ordered FeCo2Al0.5Ga0.5 (P4/mmm), 1 + 1 superlattice by PBEsol -> calculated Eg 0.00 eV
AcSbF8 (P21/m) by HSE06 -> calculated Eg 6.18 eV
Bi2Mg4O9 (P-3c1) by HSE06 -> calculated Eg 3.03 eV
YZnGa (Imm2) by HSE06 -> calculated Eg 0.00 eV
Ta2Nb2N5 (Cm) by MS1 -> calculated Eg 0.00 eV
RbSrZnCl5 (C2/c) by HSE06 -> calculated Eg 6.16 eV
BaSrCu2S3 (P212121) by HSE06 -> calculated Eg 2.45 eV
ordered Zr1.5Ti1.5Sn (P-6m2), 1 + 1 superlattice by r2SCAN -> calculated Eg 0.00 eV
LaTi4N6 (Cmcm) by HSE06 -> calculated Eg 0.00 eV
CsAgZnS2 (Cmme) by HSE06 -> calculated Eg 3.26 eV; vs experiment: band gap = 2.12 eV (UV-vis diffuse reflectance)
Li2WO4 (I41/amd) by HSE06 -> calculated Eg 5.69 eV; vs experiment: Li2WO4 (R-3): optical gap = 3.5 eV (indirect allowed Tauc fit, UV-Vis Kubelka-Munk Tauc plot)
EuGdAgTe3 (P21/m) by HSE06 -> calculated Eg 0.73 eV
ordered W0.25Mo0.75SeS (P3m1) by HSE06 -> calculated Eg 0.93 eV
ordered Mg0.4Cd0.6Se (I-4m2) by HSE06 -> calculated Eg 2.23 eV
Cs2RuBr2Cl4 (I4/mmm) by HSE06 -> calculated Eg 1.70 eV
beta-Ni2As2O7 by GW (G0W0 from r2SCAN) -> calculated Eg 4.38 eV
NbSi2 (Cmcm) by HSE06 -> calculated Eg 0.00 eV; vs experiment: NbSi2 (P6222): band gap = 0 eV (a metal, no gap)
Cs4NiP2S8 (P-1) by HSE06 -> calculated Eg 3.11 eV
Zr3SiO8 (P-43m) by DD-r2SCANH with spin-orbit coupling -> calculated Eg 6.38 eV
ZnSi7P2 (I-4m2) by r2SCAN -> calculated Eg 0.43 eV
ordered Ga0.5Al0.5Sb (I-42d) by QSGW -> calculated Eg 1.73 eV
MgLa3O (Pmmm) by r2SCAN+rVV10 -> calculated Eg 0.00 eV
KNaTiGeO5 (Cmme) by HSE06 -> calculated Eg 5.13 eV
Y2B3C (Pmm2) by r2SCAN -> calculated Eg 0.00 eV